First-principles data

| crystal | symmetry | case | measured | functional | remark | result |
|---|---|---|---|---|---|---|
| TlAg6F12 | R-3 | - | - | r2SCAN | - | electron band mass 7.20 m_e |
| H3F2 | P1 | pressure: 6 GPa | - | HSE06+D3(BJ) | - | calculated direct band gap 10.86 eV |
| NbFe6Al5 | Immm | - | - | r2SCAN | - | product of resistivity and electron mean free path along the least favourable axis 73.8 ×10⁻¹⁶ Ω m² |
| Mg2Zn3SeS4 | I-4m2 | - | - | r2SCAN | signs depend on the cell's orientation | piezoelectric constant d15 -7.4 pC/N; piezoelectric constant d31 -1.7 pC/N |
| Cs5Br4F | I4 | - | - | r2SCAN+rVV10 shifted to the HSE06 gap | - | direct optical absorption onset E_onset at 1 μm⁻¹ 5.54 eV; calculated absorption threshold measured from the band-gap energy 0.04 eV; direct optical absorption onset E_onset at 10 μm⁻¹ 6.19 eV; optical absorption coefficient for vertical transitions at a wavelength of 589 nm 0.00 per μm; ideal solar cell efficiency η (thickness L = 0.5 μm, direct absorption) 0.0 % |
| Ba2ScGeO6 | Fm-3m | - | - | r2SCAN | - | Drude plasma energy ħΩ_p 1.80 eV; root mean square (RMS) electron velocity on the Fermi surface 1.75 ×10⁵ m/s; resistivity–mean free path product (ρλ) 29.0 ×10⁻¹⁶ Ω m²; charge-current spin polarization Pj -100 % |
| SrRh2B2N | I4/mmm | - | - | SevenNet-l3i5 (machine-learned potential) | - | atomic volume 13.1 Å^3/atom |
| TiTaB | Cmcm | - | - | r2SCAN | - | formation energy -0.55 eV atom⁻¹ |
| K2CaCr2O8·2H2O | P-1 | - | - | r2SCAN | - | average net Bader charge per K atom 0.89 e; average net Bader charge per Ca atom 1.66 e; average net Bader charge per Cr atom 2.19 e; average net Bader charge per O atom -1.04 e; average net Bader charge per H atom 0.64 e |
| FePS3 | C2/m | - | ordered moment 4.52 μB (monoclinic layered, single crystal, for Fe, 2 K, single-crystal neutron diffraction) | LDA | - | m_spin(Fe) 0.00 Bohr magnetons |
| C18H14Cl2PdSe2 | P-1 | - | - | r2SCAN+rVV10 | - | Pd 4d electron count per atom (filled states) 8.9; DOS-weighted average of E − E_VBM over occupied Pd 4d states -1.95 eV; C 2p electron count per atom (filled states) 3.1; H 1s electron count per atom (filled states) 0.7; DOS-weighted average of E − E_VBM over occupied H 1s states -5.86 eV; Se 4p electron count per atom (filled states) 3.7 |
| Sr6SeS5 | C2/m | Cl_S defect, Wyckoff position 4g (0, 0.33, 0), chemical potential limit giving the lowest defect formation energy | - | r2SCAN+rVV10 with HSE06 band edges | - | defect formation enthalpy with the Fermi energy at midgap -1.45 eV |
| Cr2Pd3Pt3 | Pmmm | - | - | r2SCAN | - | product of resistivity and electron mean free path along the least favourable axis 8.47 ×10⁻¹⁶ Ω m² |
| SrMnC | P4/nmm | - | - | r2SCAN+rVV10 | - | product of resistivity and electron mean free path along the least favourable axis 609 ×10⁻¹⁶ Ω m² |
| CuSnIrS4 | Imma | at 300 kelvin | - | r2SCAN | - | cutoff frequency for 50% of the phonon heat transport 45 cm^-1; cutoff frequency for 90% of the phonon heat transport 123 cm^-1 |
| CoPt3O6 | Cmmm | at 600 kelvin | - | r2SCAN+U | - | median mean free path Λ of thermal energy carriers 46 nm; thermal-conductivity-weighted median phonon group velocity 2.9 km/s; median τph (heat carriers) 14 ps |
| Cs2BeSiS4 | Fddd | - | - | r2SCAN+rVV10 | - | energy above the hull (EAH) 8 meV atom⁻¹; crystal binding energy relative to isolated atoms 4.16 eV atom⁻¹; D_calc 3.21 g/cm3 |
| quadruple perovskite CaCu3Mn4O12 | Im-3 | - | - | HSE06 | - | high-frequency relative permittivity 7.93; refr. index 2.82; n_max − n_min 0.000; sub-gap reflectivity R 0.227; αel 31.1 Å³ per formula unit |
| stannite Cu2ZnSiS4 | I-42m | - | - | r2SCAN | - | magnitude of the S quadrupole coupling constant 16.4 MHz; highest ν_NQR(S) 8.47 MHz |
| amorphous Ta53Ti36Ge11 oxide | - | - | - | r2SCAN | a learned potential made the glass | zero-frequency dielectric constant 19.416 |
| V3Mo3Si2 | R32 | - | - | r2SCAN | - | r2SCAN London penetration depth λL in the clean limit, including any SOC correction 74 nm; ξ0 (clean limit) 2289 nm; λep⟨(ħω)²⟩ in r²SCAN, including any correction for spin–orbit coupling 334 meV²; α²F-weighted log-average phonon energy from r2SCAN, including any correction for SOC 29.2 meV |
| CoMnCr2O6 | R3 | - | - | r2SCAN+U | - | rate of change of the band gap with pressure 7.4 meV/GPa; calculated band gap volume deformation potential -1.61 eV; calculated derivative of the smallest direct gap with respect to ln V -1.65 eV; d ln M/d ln V 0.35; B 219 GPa |
| YNi2B2C | I4/mmm | - | C11 284 GPa (300 K, time of flight), C12 157 GPa (300 K, ultrasound), C13 125 GPa (single crystal, 300 K, resonant ultrasound spectroscopy) | rev-vdW-DF2 | - | isotropic shear modulus 75.7 GPa; orientation-averaged Young's modulus 201 GPa; Poisson coefficient ν in the isotropic approximation 0.324; c11 287 GPa; c12 142 GPa; c13 144 GPa |
| NiGa2Cl8 | C2/c | at 300 kelvin | - | r2SCAN+U+rVV10 | - | lattice thermal conductivity κL in the a direction 1.0 W/mK; κL along b 0.54 W/mK; c-axis phonon thermal conductivity kph 1.8 W/mK |
| C6H7NO3 | P21/m | pressure: 3 GPa | - | HSE06+BSE | - | exciton binding energy (lowest direct state) 1.899 eV |
| Ce2TeS2 | P-3m1 | - | - | r2SCAN+rVV10 | - | net magnetization 0.00 μB/atom |
| ordered SrZr0.5Ti0.5N2 | P4mm | - | - | r2SCAN | - | lowest Γ-point phonon frequency excluding acoustic modes (imaginary reported as negative) 103.4 cm^-1 |
| Nd(NO3)(SO4)·3H2O | P21/m | - | - | r2SCAN+rVV10 | - | magnitude of the S quadrupole coupling constant 1.17 MHz; highest ν_NQR(S) 0.590 MHz |
| BaFeIrAs2 | I-4m2 | - | - | r2SCAN | - | θCW -761 K |
| LiSrLaTeO6 | Pc | - | - | r2SCAN | - | calculated Eg 4.34 eV |
| Fm-3m Pt(111)/Pmn21 Te2SO7(110) interface | - | - | - | r2SCAN+rVV10 | this method failed a lab check: work of separation | work of separation W_sep 0.946 J m-2 |
| Sr2EuPaO6 | C2/m | - | - | r2SCAN | - | formation energy -3.43 eV atom⁻¹ |